We ran PBE on MnCo (I41/amd) and found that its enthalpy of formation is 0.00 eV/atom.
We ran PBEsol on tetragonal SrCaTe2 (P4/mmm) and found that its isotropic aggregate V_S is 2.228 km/s and its θ_D^el is 227.8 K.
Experiment gives GeSe (Pnma) a smallest direct gap of 1.15 eV (single crystal, room-temperature absorption). When α-GeSe is calculated with HSE06, the calculated smallest direct band-gap energy E_g,dir is 1.36 eV.
We ran PBEsol on half-Heusler TiNiSi ([001] axis strained uniaxially by +2.4%) and found that its hole conductivity effective mass (directional harmonic mean) is 1.083 m₀, its strain-induced change in total energy is 5.204 meV/atom and its σ (uniaxial, tension positive) is 5.075 GPa.
When a sheet of BiSbSe2Te (R-3m) (3 layers) is calculated with SevenNet-0+D3(BJ) (machine-learned potential), the cleavage energy is 0.48 J/m2.
We ran PBEsol on trigonal PdAuGaSb (P3m1) (lattice fixed to that of PdAuSnSb) and found that its mean nearest-neighbour distance is 2.717 Å and its average distance from the Ga site to its 6 nearest neighbors is 2.785 Å.
We ran GLLB-SC on tetragonal B3N2P (I-4m2) and found that its conduction-band effective mass is 0.45 m₀.
We ran PBE+D3(BJ) on a two-dimensional structure of orthorhombic RuOCl2 (Immm) (2-layer) (remark: doubtful) and found that its cleavage energy is 0.16 J/m2.
We ran r2SCAN+rVV10 on tetragonal Ba4Bi2Te (I-42d) and found that its volume per atom is 41.9 Å³ per atom.
We ran r2SCAN+U+rVV10 on NiW2Cl8 (C2/m) and found that its crystal density is 4.68 g/cm3 and its ΔE vs. competing phases is 48 meV/atom.
When tetragonal KLiTe (P4/nmm) is calculated with PBEsol, the conduction-band effective mass is 0.24 m₀.
Experiment gives InSeI (I41/a) a volume of 36.45 Å³/atom (diffraction). When trigonal InSeI (P3m1) is calculated with r2SCAN+rVV10, the volume per atom is 34.4 Å³ per atom.